Crystal, Symmetry, Case, Functional, Remark, Result, measured
Zr₂VAl, "P4/mmm, tetragonal", -, DFT (r2SCAN), -, reflectivity (450 nm) 57 %; reflectivity (550 nm) 54 %; reflectivity (633 nm) 53 %; reflectivity (650 nm) 53 %, -
Na₂Ca₂OsO₆, "C2/m, monoclinic", -, r²SCAN shifted to the HSE06 gap, -, long-wavelength refractive index 2.09; high-frequency dielectric constant ε∞ 4.37; real part of the complex refractive index at 589 nm 1.76; birefringence Δn at long wavelengths 0.386; birefringence value (Δn) at λ = 589 nm 0.834; direct absorption edge (α = 1 μm⁻¹) 1.63 eV, -
Li₅SbS₃I₂, "Pnnm, orthorhombic", -, r²SCAN shifted to the HSE06 gap, -, direct absorption edge (α = 1 μm⁻¹) 3.51 eV; calculated E_onset − Eg 0.09 eV; direct absorption edge (α = 10 μm⁻¹) 4.27 eV; direct absorption coefficient at 589 nm 0.00 per μm; photovoltaic efficiency limit of a 0.5 μm film from direct optical transitions 1.2 %, -
Mg₂Zr₃Rh₃, "P6₃/mcm, hexagonal", -, DFT (r2SCAN), -, unscreened Drude plasma frequency ħω_p 3.54 eV; lowest unscreened intraband plasma energy over electric-field directions 2.99 eV; lowest plasmon frequency 10.27 eV; −ε′/ε″ (633 nm) 0.03; total solar absorptance of an opaque surface 38 %; daylight transmission at 10 nm thickness 20 %, -
In₄Sn₃O₁₂, "P1, triclinic", Snᵢ, hybrid DFT (HSE06), further charges may be stable, transition level ε(+1/0) measured from the VBM 2.75 eV; transition level ε(+1/0) measured down from the CBM 0.00 eV, -
C15H15N5O2, P-1, -, r²SCAN+rVV10, -, volume per atom 9.2 Å^3/atom, -
YScO₂Se, "P2₁/m, monoclinic", V_Y, r²SCAN with HSE06 band edges, further charges may be stable, "ZPL (e⁻ capture at q = -2) 2.31 eV; Franck–Condon shift for electron capture at charge -2 0.70 eV; ⟨ħω⟩ (e⁻ capture, initial q = -2) 28 meV; lower limit of the Huang-Rhys parameter for electron capture at q = -2 24.8; classical electron capture barrier for charge state -2 0.94 eV; luminescence band maximum for radiative capture of an electron by the defect with charge -2 1.62 eV", -
CuGaTe₄Cl₄, "P2₁/c, monoclinic", -, r²SCAN+rVV10, -, VB1–VB2 splitting 0.00 eV, -
K₃B₆O₁₀Br, "R3m, rhombohedral", -, optB86b-vdW, -, volume per atom 13.1 Å^3/atom, "volume = 13.08 Å³/atom (293 K, diffraction)"
LaBiOSeS(001), "P4/nmm, tetragonal", -, DFT (r2SCAN), -, valence band maximum below the vacuum level 5.33 eV, -
Cs₂DyLuS₄, "P-3m1, trigonal", -, r²SCAN+rVV10, 4f levels left out, calculated direct band gap 3.12 eV, -
MgCrIr4Ga2, P4/mmm, -, DFT (r2SCAN), -, number of 3d electrons per chromium atom in filled states 4.9; centroid of the occupied Cr 3d PDOS (EF = 0) -2.69 eV; number of 5d electrons per iridium atom in filled states 8.1; centroid of the occupied Ir 5d PDOS (EF = 0) -3.50 eV; number of 4s electrons per gallium atom in filled states 1.2; centroid of the occupied Ga 4s PDOS (EF = 0) -8.17 eV, -